According to HSE06, ordered ScTe$_{0.5}$S$_{0.5}$ [R3m] (remark: without LO-TO splitting) has an ω$_{max}$(Γ) of 339 cm-1.
At the PET-OMat-S (machine-learned potential) level, Sr4GeTe5 [I4/mmm] (remark: without LO-TO splitting) shows an ω$_{max}$(Γ) of 150 cm-1.
At the PBEsol level, K$_{3}$F$_{2}$Br [Immm] (+3% uniaxial deformation along [100]) (remark: without LO-TO splitting) shows an ω$_{max}$(Γ) of 223 cm-1.
According to PBEsol, Hf3GeO8 [I-42m] (remark: without LO-TO splitting) has an ω$_{max}$(Γ) of 742 cm-1.
According to r2SCAN, Ta$_{2}$WIr [Fm$\bar{3}$m] (remark: without LO-TO splitting) has an ω$_{max}$(Γ) of 188 cm-1.
At the r2SCAN level, Cs$_{2}$PtH$_{6}$ [Fm$\bar{3}$m] (remark: without LO-TO splitting) shows an ω$_{max}$(Γ) of 2125 cm-1.
At the r2SCAN level, AlHBr [C2/m] (in the InHBr lattice) (remark: doubtful: it relaxed to a cell whose proportions differ from the given one's by over 8%; without LO-TO splitting) shows an ω$_{max}$(Γ) of 4388 cm-1.
At the PBE level, rock salt NaBr [Fm$\bar{3}$m] (remark: without LO-TO splitting) shows an ω$_{max}$(Γ) of 122 cm-1. In experiments on NaBr (Fm-3m), the highest zone-centre phonon is 135 cm⁻¹ (film, far-infrared transmission).
At the r2SCAN level, NH$_{4}$ZnBP$_{2}$O$_{8}$ [P$\bar{1}$] (remark: without LO-TO splitting) shows an ω$_{max}$(Γ) of 3423 cm-1.
At the PBEsol level, Ba$_{2}$CoZnN [P4/mmm] (remark: without LO-TO splitting) shows an ω$_{max}$(Γ) of 797 cm-1.
According to PBEsol, Ta$_{5}$Si [R$\bar{3}$m] (remark: doubtful: the cells may differ in a second way, such as a distortion that only some of them made, so their differences needn't come from the stated change; without LO-TO splitting) has an ω$_{max}$(Γ) of 483 cm-1.
At the MACE-MPA-0+D3(BJ) (machine-learned potential) level, rhombohedral Al$_{4}$C$_{3}$ [R$\bar{3}$m] (remark: without LO-TO splitting) shows an ω$_{max}$(Γ) of 798 cm-1. In experiments on it, the highest zone-centre phonon is 864 cm⁻¹ (the highest of six Raman-active modes, at room temperature, by Raman spectroscopy, on a powder).
At the PET-OMAD-S (machine-learned potential) level, ordered Hf$_{0.5}$Zr$_{1.5}$Cu [P4mm] (remark: without LO-TO splitting) shows an ω$_{max}$(Γ) of 196 cm-1.
At the PBEsol level, BaGa2Te4 [P4/nbm] (remark: without LO-TO splitting) shows an ω$_{max}$(Γ) of 229 cm-1.
According to r2SCAN+rVV10, RuOF [P3m1] (remark: without LO-TO splitting) has an ω$_{max}$(Γ) of 550 cm-1.
At the HSE06 level, Hf$_{2}$RhAu$_{3}$ [P4mm] (remark: without LO-TO splitting) shows an ω$_{max}$(Γ) of 171 cm-1.
According to r2SCAN, BaGe$_{3}$ [P6$_{3}$/mmc] (remark: without LO-TO splitting) has an ω$_{max}$(Γ) of 244 cm-1.
According to r2SCAN, InGa4As2Sb3 [Imm2] (-1% biaxial strain in the (001) plane) (remark: without LO-TO splitting) has an ω$_{max}$(Γ) of 253 cm-1.
According to LDA, NbIr [P4/mmm] (-1% uniaxial deformation along [100]) (remark: without LO-TO splitting) has an ω$_{max}$(Γ) of 213 cm-1.
According to LDA, hexagonal MoP (remark: without LO-TO splitting) has an ω$_{max}$(Γ) of 422 cm-1. Experimentally, MoP (P-6m2) has a highest zone-centre phonon of 409 cm⁻¹ (single crystal, Raman at room temperature).
According to PET-MAD-S 1.6 (machine-learned potential), Na$_{2}$InLaIBr$_{5}$ [P1] (remark: without LO-TO splitting) has an ω$_{max}$(Γ) of 164 cm-1.
According to PET-OMat-S (machine-learned potential), MoPt$_{2}$ [Immm] (remark: without LO-TO splitting) has an ω$_{max}$(Γ) of 177 cm-1.
At the r2SCAN level, Sr$_{4}$HfPbO$_{8}$ [P2/m] (sheared by +4.5% between the [001] and [010] axes) (remark: without LO-TO splitting) shows an ω$_{max}$(Γ) of 630 cm-1.
According to PBEsol, CsK$_{2}$PO$_{4}$ [I$\bar{4}$2m] (pressure: 5 GPa) (remark: without LO-TO splitting) has an ω$_{max}$(Γ) of 997 cm-1.